Computed values

C11b MoGe<sub>2</sub> / r2SCAN / volume per atom 15.0 Å3/atom [experiment: MoGe2 (Pnma): volume = 15.65 Å³/atom (diffraction)]
amorphous arsenic-tellurium (36 at.% As and 64 at.% Te) / r2SCAN+rVV10 (remark: a learned potential made the glass) / mass density ρ<sub>m</sub> 5.466 g/cc / Young's modulus 18.309 GPa / mean coordination number (MCN) 2.453 / mean bond distance 2.687 Å / formation energy E<sub>f</sub> 0.121 eV atom⁻¹
hexagonal KCdCO<sub>3</sub>F in P-6c2, No. 188 / r2SCAN / high-frequency dielectric constant 2.52 / ionic permittivity 5.05 / index of refraction (n) 1.59 / birefringence 0.129 / reflectivity below the band gap 0.051 / electronic part of the polarisability (α<sub>el</sub>) 8.12 Å³ per formula unit
amorphous Si oxynitride with 20% N / r2SCAN+rVV10 (remark: a learned potential made the glass) / harmonic specific heat at 100 K 0.230 kJ/(kg K) / harmonic specific heat at 150 K 0.382 kJ/(kg K) / harmonic specific heat at 200 K 0.513 kJ/(kg K) / harmonic specific heat at 250 K 0.626 kJ/(kg K) / harmonic specific heat at 300 K 0.721 kJ/(kg K) / harmonic specific heat at 400 K 0.868 kJ/(kg K)